Formula & Symmetry & System & Functional & Result & measured \\
\hline
monoclinic niobium diphosphide (NbP$_2$) & #12 & holes & HSE06+SOC & Seebeck coefficient at 600 K (doping 1e+18 per cm³) 19 μV/K; Seebeck coefficient at 600 K (doping 1e+19 per cm³) 24 μV/K; Seebeck coefficient at 600 K (doping 1e+20 per cm³) 58 μV/K; Seebeck coefficient at 600 K (doping 1e+21 per cm³) 56 μV/K & - \\
InAs(100)/cubic CdS(100), fit 2 & - & - & r2SCAN+rVV10 & shortest distance across 2.57 Å & - \\
hexagonal niobium digermanide (NbGe$_2$) & #180 & - & SevenNet-l3i5 (machine-learned potential) & lowest optical phonon at the zone centre (negative if imaginary) 117.0 cm⁻¹ & - \\
Ga2SnTe & I-42d & - & r2SCAN+rVV10 & density 5.42 g/cm³; energy above competing phases 41 meV/atom; cohesive energy 3.15 eV/atom & - \\
rhombohedral Mn$_2$Rh$_4$GaGe & #166 & - & DFT-r2SCAN & electrons per atom (filled shells, Ga 4p) 2.3; band centre from the Fermi level (filled shells, Ga 4p) -4.04 eV; electrons per atom (filled shells, Ge 4s) 1.4; band centre from the Fermi level (filled shells, Ge 4s) -9.96 eV; electrons per atom (filled shells, Ge 4p) 2.8; band centre from the Fermi level (filled shells, Ge 4p) -4.70 eV & - \\
orthorhombic Cu$_2$HgSnS$_4$ & #31 & - & DFT-r2SCAN & elastic constant (C44) 21.2 GPa; elastic constant (C55) 21.0 GPa; elastic constant (C66) 22.0 GPa & - \\
Ca3SnTe4 & Cmmm & - & DFT-HSE06 & calculated least direct gap 2.33 eV; calculated band gap with spin-orbit coupling 2.19 eV; calculated least direct gap with spin-orbit coupling 2.22 eV & - \\
orthorhombic Sr$_2$SnS$_3$ & #71 & holes & HSE06+SOC & Seebeck coefficient at 300 K (doping 1e+18 per cm³) 627 μV/K; Seebeck coefficient at 300 K (doping 1e+19 per cm³) 429 μV/K; Seebeck coefficient at 300 K (doping 1e+20 per cm³) 232 μV/K; Seebeck coefficient at 300 K (doping 1e+21 per cm³) 57 μV/K & - \\
BaSi2 & P4332 & -0.75% biaxial strain in the (001) plane & SevenNet-0 (machine-learned potential) & volume 25.8 Å³ per atom & unstrained BaSi2 (P-3m1): volume = 25.20 Å³/atom (diffraction) \\
tetragonal Sc$_2$Ni$_2$In & #127 & - & DFT-r2SCAN & shear modulus 46.1 GPa; Young's modulus 121 GPa; Poisson ratio 0.31; density 6.33 g/cm³; hydrostatic bulk modulus 106 GPa; universal anisotropy index 0.11 & - \\
orthorhombic BaCaSnO$_4$ & #36 & - & GAM & volume 15.9 Å³ per atom & - \\
GdVO4 & I41/amd & - & mBEEF & largest spin moment on one atom 6.822 μB & - \\